First-principles data

| compound | symmetry | case | functional | result | observed |
|---|---|---|---|---|---|
| zinc-blende indium phosphide | F-43m | +0.75% (111) biaxial strain | Vashishta (force field) | energy relative to the unstrained cell 1.153 meV/atom; mean in-plane stress, positive in tension 0.965 GPa | - |
| Lu12Ni5Pd2 | Imm2 | - | DFT (r2SCAN) | energy of formation -0.4 eV per atom | - |
| monoclinic Sb4S5Se | Cm | 2D form, layer number N = 1 | PBE+D3(BJ) | cleavage energy 0.4 J/m² | - |
| trigonal K2BeH4 | P-3m1 | - | DFT-PBE | density 1.34 g/cm³; energy above competing phases 36 meV/atom; cohesive energy 2.34 eV/atom | - |
| trigonal titanium dioxide | P3121 | - | PBE0 | calculated band gap 5.7 eV | TiO2 (anatase, I41/amd): band gap 3.2 eV |
| monoclinic CsRb4Br5 | C2/m | - | r2SCAN+rVV10 | calculated least direct gap 4.39 eV | - |
| orthorhombic ZrTaCoB6 | Pmma | - | DFT (r2SCAN) | density 8.22 g/cm³; cohesive energy 6.84 eV/atom; states at Fermi level 0.19 per eV per atom | - |
| fluorite-type ScH2 | Fm-3m | - | DFT (r2SCAN) | volume 9 Å³ per atom | volume 9.12 Å³/atom (diffraction) |
| tetragonal PbMgBr4 | I41/a | - | r2SCAN+rVV10 | density 5.04 g/cm³; energy above competing phases 59 meV/atom; cohesive energy 3.13 eV/atom | - |
| orthorhombic BaRhPd4As3 | Cmcm | - | DFT-PBE | energy of formation -0.6 eV per atom | - |
| orthorhombic FePt2AuO6 | Cmmm | - | r2SCAN+U | energy of formation -0.7 eV per atom | - |
| CdTe–ZnTe alloy (10% ZnTe) doped with Li to 10^18.9 cm⁻³, grown at 1000 °C, anion share 0.5 and a hydrogen partial pressure of 10^0 bar, with a post-growth anneal at 600 °C | - | - | VASP (PBEsol) | log10 of the holes per cm³ 18.75; acceptor level 0.0493 eV; log10 of the compensating charge per cm³ 17.96; log10 of the solubility per cm³ 21.39; supersaturation -0.556 eV | - |
| CuIn5Se8 | P-4 | - | DFT (r2SCAN) | energy of formation -0.7 eV per atom | - |
| triclinic CaNbVO6 | P1 | - | DFT-PBEsol | net moment 0.0 μB per atom | - |
| rhombohedral Gd2GaAl3 | R-3m | - | DFT (r2SCAN) | largest atomic moment 7.34 μB; magnetisation 1.46 T; size of the spin polarisation at Fermi level 10 %; lead of parallel spins over the best other order 10 meV per magnetic atom | - |
| beta-strontium cyanamide | - | +0.8% (0001) biaxial strain | PET-OMAD-S (machine-learned potential) | mean lattice thermal conductivity at 300 K 8.659 W/(m K); lattice thermal conductivity across the c axis at 300 K 8.601 W/(m K); lattice thermal conductivity along the c axis at 300 K 8.774 W/(m K); mean lattice thermal conductivity at 300 K with a single isotope of each element 8.693 W/(m K) | - |
| trigonal Ni2RuGa3 | P-3m1 | - | DFT-PBEsol | density 9.500 g/cm³; mean distance to the nearest neighbour 2.494 Å; lattice constant a 4.118 Å; lattice constant c 5.090 Å; mean distance from Ru to its 8 nearest neighbours 2.553 Å; mean distance from Ni to its 8 nearest neighbours 2.521 Å | - |
| zinc-blende boron phosphide | - | uniaxial strain ∥ [111]: -1% | DFT-PBEsol | shear modulus (Hill average) 165.1 GPa; Young's modulus (Hill average) 376.6 GPa; energy relative to the unstrained cell 1.521 meV/atom; uniaxial stress, positive in tension -4.196 GPa; Poisson's ratio (Hill average) 0.140 | unstrained BP (F-43m): shear modulus 136 GPa, Young's modulus 324 GPa, Poisson's ratio 0.19 |
| monoclinic Ga3Al | Cm | - | r2SCAN+rVV10, from the Fermi surface | mean plasma frequency 4.40 eV | - |
| monoclinic CsSiHSe | P21/m | - | r2SCAN+rVV10 | density 3.67 g/cm³; energy above competing phases 42 meV/atom; cohesive energy 3.36 eV/atom | - |
| orthorhombic potassium stannate | Cmc21 | - | DFT (r2SCAN) | electronic permittivity 2.94; lowest optical vibration at Γ 85 cm⁻¹; highest vibration at Γ, with the longitudinal shift 712 cm⁻¹; mean frequency of the polar vibrations 159 cm⁻¹ | - |
| tetragonal CuZn2GaTe4 | I-42m | - | hybrid DFT (HSE06) | calculated least direct gap 1.68 eV; density 5.67 g/cm³ | - |
| rhombohedral CaCu4P2 | R-3m | compare: structure | DFT (LDA) | volume in LDA 13.86 Å³ per atom; formation energy in LDA -0.470 eV per atom | - |
| orthorhombic SnGeS2 | Pmc21 | 2D form, 4 monolayers | rev-vdW-DF2 | cleavage energy 0.6 J/m² | - |
| hexagonal YHTe | P-6m2 | temperature: 600, doping: 20 | scattering in proportion to the density of states in r2SCAN with spin-orbit coupling | Seebeck coefficient with 10²⁰ electrons per cm³ at 600 K, with scattering in proportion to the density of states -168 μV/K; Seebeck coefficient with 10²⁰ holes per cm³ at 600 K, with scattering in proportion to the density of states 30 μV/K | - |
| monoclinic CaNCl | C2/m | - | DFT (r2SCAN) | density 2.43 g/cm³; energy above competing phases 104 meV/atom; cohesive energy 4.35 eV/atom; states at Fermi level 0.24 per eV per atom | - |
| Al | Fm-3m | - | DFT (r2SCAN) | bulk modulus 93 GPa | bulk modulus 75.2 GPa (isothermal) |
| trigonal YLaAl2O6 | P-3m1 | - | SevenNet-0+D3(BJ) (machine-learned potential) | lowest optical phonon at the zone centre (negative if imaginary) 98.70 cm⁻¹ | - |
| orthorhombic Ta3GeC | Cmcm | - | DFT (r2SCAN) | energy of formation -0.6 eV per atom | - |
| La6UO12 | R-3 | - | Boltzmann equation in r2SCAN | mean lattice thermal conductivity at 300 K by the Boltzmann equation in r2SCAN 4.42 W/(m K); ratio of the best direction's lattice thermal conductivity to the worst's at 300 K by the Boltzmann equation in r2SCAN 1.21; lattice thermal conductivity in its worst direction at 300 K by the Boltzmann equation in r2SCAN 4.13 W/(m K) | - |
| monoclinic TiSnS3Se | Pm | 2D form, layer number N = 1 | PBE+D3(BJ) | cleavage energy 0.4 J/m² | - |
| cubic Ti3CdN | Pm-3m | - | DFT-PBEsol | density 6.342 g/cm³; mean distance to the nearest neighbour 2.239 Å; lattice constant a 4.135 Å; mean distance from the Ti site to its 2 nearest neighbours 2.067 Å | - |